(101)-oriented Ba2CrO4 surface (space group Pnma), terminated by 2 O over Ba
functional: r2SCAN+U
occupied surface-state level above the bulk VBM: 0.63 eV
onset of empty surface states below the bulk CB edge: 0.37 eV
tensile surface stress τ averaged over in-plane directions: 0.2 N/m

La2MgPtO6 (space group P21/c)
functional: DFT-r2SCAN
m_e* along b: 1.7 m_e
electron effective mass at 7° from c*: 2.0 m_e
m_e* (7° from [100]): 2.2 m_e

Ba(N3)Cl (space group P2_1/m)
functional: DFT-r2SCAN
stiffness matrix element C44: 23.0 GPa
stiffness matrix element C55: 14.7 GPa
stiffness matrix element C66: 23.3 GPa
stiffness matrix element C15: -5.1 GPa
stiffness matrix element C25: 1.8 GPa
stiffness matrix element C35: -3.3 GPa

CoBe3 (space group Fm-3m)
functional: DFT-r2SCAN
remark: the magnetic order is undecided
maximum local magnetic moment: 0.29 Bohr magnetons
saturation magnetisation μ_0M_s: 0.00 T
abs(P(E_F)): 0.00 %
lowest energy among non-FM spin configurations, referenced to FM: -1 meV per magnetic atom

KBi4F13 (space group I-4), oxygen-on-fluorine substitution (OF), growth environment most conducive to this defect, lattice site 2c (0, 0.5, 0.25)
functional: r2SCAN with HSE06 band edges
remark: further charges may be stable
defect formation energy at mid-gap: 0.07 eV

Ti2Te2P (space group R-3m)
functional: r2SCAN+D3(BJ)
volume per atom: 22 Å³ per atom

triclinic tungsten(VI) oxide, oxygen vacancy defect (VO), on the 2i (0.22, 0.03, 1.01) site
functional: DD-RSH-CAM
remark: further charges may be stable
(2+/+) defect level above the top of the valence band: 3.81 eV
(2+/+) defect level below the bottom of the conduction band: 0.04 eV
(+/0) defect level above the top of the valence band: 3.85 eV
(+/0) defect level below the bottom of the conduction band: 0.00 eV

Na contact on SiGe(110)
functional: DFT-r2SCAN
specific interfacial energy: 0.27 J/m²

RbNpCl6 (space group P-31c)
functional: r2SCAN+rVV10
electron eff. mass (ab plane): 4.2 m_e

Fm-3m ErSb(100) on Fm-3m LiI(100)
functional: r2SCAN+rVV10
shortest interfacial contact distance: 2.89 Å
potential step due to the interface dipole: 0.74 eV

UO2(C2O4)·3H2O (space group P2_1/c)
functional: r2SCAN+rVV10 shifted to the HSE06 gap
refractive index for 589 nm light polarised parallel to the b-axis: 1.57
refractive index at 589 nm at 23° to the c axis: 1.61
n(589 nm) at 44° from the a axis: 1.71

MgSn4Te5 (space group R-3m)
functional: r2SCAN+rVV10
E_f: -0.4 eV per atom

Cu9V4O18Cl2 (space group P-1)
functional: r2SCAN+U
energy above the hull (EAH): 0.0 meV atom⁻¹
theoretical density: 4.25 g/cm^3

Y4Co3Ga (space group Pmm2)
functional: DFT-r2SCAN
K_0: 62 GPa

cadmium cyanamide (space group R-3m)
functional: DFT-r2SCAN
volume per atom: 13 Å³ per atom
measured: volume = 13.10 Å³/atom (diffraction)

Hg2GeO4 (space group Fddd)
functional: DFT-r2SCAN
remark: without LO-TO splitting
maximum zone-center phonon frequency (no LO-TO splitting): 782 cm^-1